DFT results

[optPBE-vdW] tetragonal Al2ZnY3 (P4/mmm): volume = 23.4 Å^3/atom
[r2SCAN+D4] CuPS3 (P42/mnm), at 8 GPa: lowest optical-branch frequency at the BZ center (negative for an imaginary mode) = 47.81 1/cm, mean clamped-ion dielectric constant = 8.096, orientationally averaged refractive index in the long-wavelength limit = 2.845
[r2SCAN+U] monoclinic MnNiLa2O6: rms displacement of La along the a axis at 298 K = 0.070 Å, rms displacement of La along the b axis at 298 K = 0.073 Å, √⟨u_c²⟩ of La at 298 K = 0.070 Å, rms displacement of Ni along the a axis at 298 K = 0.060 Å, rms displacement of Ni along the b axis at 298 K = 0.060 Å, √⟨u_c²⟩ of Ni at 298 K = 0.061 Å
[r2SCAN+SOC] BaIn2F8 (C2/m), holes (remark: The holes are so heavy that they may hop rather than move in bands, which the calculation assumes): peak thermoelectric power factor per relaxation time at 300 K = 8.3 ×10¹⁰ W/(m K² s), peak thermoelectric power factor per relaxation time at 600 K = 5.8 ×10¹⁰ W/(m K² s), peak thermoelectric power factor per relaxation time at 900 K = 4.5 ×10¹⁰ W/(m K² s)
[DFT (r2SCAN)] La5PtGa2 (Pbam): absorptive part of the interband relative permittivity at 0.5 eV = 74, absorptive part of the interband relative permittivity at 0.75 eV = 53, absorptive part of the interband relative permittivity at 1 eV = 42, absorptive part of the interband relative permittivity at 1.25 eV = 31, absorptive part of the interband relative permittivity at 1.5 eV = 25, absorptive part of the interband relative permittivity at 2 eV = 19
[DFT (r2SCAN)] monoclinic AgAs3O8(110) surface (C2/m), top layer a half-occupied layer of AgAs, then 2 O: surface relaxation Δz of the outer As atoms (relative to the slab center, outward positive) = -0.21 Å, surface relaxation Δz of the outer Ag atoms (relative to the slab center, outward positive) = -1.27 Å
[r2SCAN+rVV10] CoPt(001) [P4/mmm] grown on SrBi2Ta2O9(100) [Cmc21]: shortest distance across the interface = 1.92 Å, interface dipole Δ = -1.28 eV
[PBE0] baddeleyite (ZrO2), strontium–hydrogen complex (Sr_Zr–H_i) (remark: the host may rearrange around Sr_Zr–H_i(+1); the host may rearrange around Sr_Zr(0)): binding energy Eb for Sr_Zr× + H_i• → (Sr_Zr–H_i)• (positive = bound) = 0.32 eV
[r2SCAN+U with the gap of HSE06, with independent particles] monoclinic WNbO5 (C2/c): film k at 365 nm = 1.03, real part of the film's complex refractive index at 365 nm = 3.09
[DFT (r2SCAN)] Au5InSb (P4/mmm): volume-specific absorption cross-section σ_abs/V of a small sphere in H₂O (400–700 nm) = 20 μm²/μm³, volume-specific absorption cross-section σ_abs/V of a small sphere in H₂O (700–1350 nm) = 2.0 μm²/μm³
[PET-OMat-S (machine-learned potential)] rhombohedral Li6Ni (R-3m): lowest optical-branch frequency at the BZ center (negative for an imaginary mode) = 119.6 1/cm
[DFT (PBEsol)] BaSrHf2Pd4 (P4/mmm): ρ = 9.67 g/cm^3, signed distance to the hull of all other phases (positive above) = 76 meV/atom, Fermi-level density of states = 0.62 per eV per atom
[DFT (r2SCAN)] RbMoO3(IO3) (Pna21): K/μ = 1.87, speed of longitudinal sound waves = 3.65 km/s, S-wave velocity VS = 2.04 km/s, Debye velocity = 2.27 km/s, ΘD = 266 K, theoretical minimum κL = 0.67 W/(m·K)
[r2SCAN+rVV10] RbAg4Br7 (Immm): spectral extent of optical hyperbolicity = 0.35 eV, mean interband ε″ (800–2500 nm) = 6.1
[r2SCAN with HSE06 band edges] ScNi on Si(111) (remark: this method failed its lab check): n-SBH = 0.18 eV, p-SBH = 0.94 eV
[r2SCAN+U] monoclinic PuAg3I2Cl6 (C2/m): DOS at EF = 0.50 per eV per atom
[r2SCAN+rVV10] orthorhombic Ta3KO8 (Cmcm): magnetic moment per atom = 0.00 μB per atom
[hybrid DFT (HSE06)] orthorhombic NiCoMo2 (Pmm2): calculated band gap Eg = 0.00 eV
[r2SCAN shifted to the HSE06 gap] monoclinic V8K2O21 (C2/m): RI (long-wavelength limit) = 2.28, optical dielectric constant = 5.18, RI at 589 nm = 2.44, long-wavelength Δn = 0.158, double refraction for 589 nm light = 0.288, threshold energy for direct absorption of 1 per micrometer = 2.68 eV
[r2SCAN+rVV10] amorphous Hf-Ta-Al-O (cation ratio Hf:Ta:Al = 52:27:21) (remark: a learned potential made the glass): mass density = 7.985 g/cm^3, elastic modulus (E) = 132.417 GPa, average cation coordination = 5.874, average bond length = 2.023 Å, formation energy per atom (E_form) = -3.410 eV per atom
[r2SCAN+SOC] tetragonal ReCr2O6 (P42/mnm): orbital contribution to the Cr magnetic moment with spins oriented along the c axis = -0.041 Bohr magnetons, orbital contribution to the Re magnetic moment with spins oriented along the c axis = -0.121 Bohr magnetons, orbital magnetic moment of chromium with spins along the a axis = -0.036 Bohr magnetons, orbital magnetic moment of rhenium with spins along the a axis = -0.126 Bohr magnetons
[DFT (r2SCAN)] rhombohedral Sc2S3 (R-3): me* (DOS) = 6.5 mₑ, Nc at 300 K = 4.2e+20 cm^-3, splitting between the lowest and second-lowest conduction bands = 0.28 eV, effective hole mass = 0.68 mₑ, hole density-of-states effective mass = 1.3 mₑ, Nv at 300 K = 3.8e+19 cm^-3
[DFT (r2SCAN)] orthorhombic Li4PoO4 (Cmcm): electron band mass = 1.20 mₑ
[r2SCAN+rVV10] monoclinic MnTl2SiS4 (C2/c): NN Si–S separation = 2.13 Å, NN Mn–S separation = 2.41 Å, NN Tl–S separation = 3.14 Å
[DFT (r2SCAN)] IrInGa (P-62m): unscreened free-carrier plasma energy ħω_p = 4.71 eV, minimum unscreened ħω_p over polarizations = 4.49 eV, lowest plasmon frequency = 16.50 eV, −ε′/ε″ (633 nm) = 0.24, total solar absorptance of an opaque surface = 36 %, visible light transmittance of a 10 nm film = 24 %
[DD-RSH-CAM] rhombohedral ZnCdSe2 (R3m), (0001)-plane biaxial strain: +2%: calculated direct band gap = 1.945 eV; vs experiment: unstrained ZnCdSe2 (alloy, F-43m): band gap 2.1 eV (experimental value quoted from Adachi's 2009 compilation)
[DFT (r2SCAN)] TaFe4In (F-43m) (remark: metallic, and in good metals electrons carry most of the heat): K/μ = 1.82, speed of longitudinal sound waves = 5.29 km/s, S-wave velocity VS = 2.98 km/s, Debye velocity = 3.31 km/s, ΘD = 411 K, theoretical minimum κL = 1.1 W/(m·K)
[r2SCAN+U and HSE06] rhombohedral V3CrZn2O8 (R-3): frequency of the strongest IR mode = 476 1/cm, integrated intensity of the strongest infrared absorption band = 2465 km/mol, total infrared absorption intensity = 9976 km/mol, highest infrared-active longitudinal optical mode frequency = 712 1/cm
[hybrid DFT (HSE06)] tetragonal Sn2TlCs2Br7 (I4/mmm): calculated band gap Eg = 1.44 eV
[DFT (r2SCAN)] trigonal V4CAs2N (P-3m1): volume-specific absorption cross-section σ_abs/V of a small sphere in H₂O (400–700 nm) = 14 μm²/μm³, volume-specific absorption cross-section σ_abs/V of a small sphere in H₂O (700–1350 nm) = 4.3 μm²/μm³
[DFT (r2SCAN)] orthorhombic FeHo2C4 (Ibam): n(Ho 5d) per atom summed over filled states = 1.9, centre of gravity of the occupied Ho 5d states with respect to the Fermi energy = -3.87 eV, n(Fe 3d) per atom summed over filled states = 6.8, centre of gravity of the occupied Fe 3d states with respect to the Fermi energy = -2.13 eV, n(C 2p) per atom summed over filled states = 3.2, centre of gravity of the occupied C 2p states with respect to the Fermi energy = -4.79 eV
[DFT (PBEsol)] monoclinic Al2AuAg3La2Mg2 (C2): volume = 21.9 Å^3/atom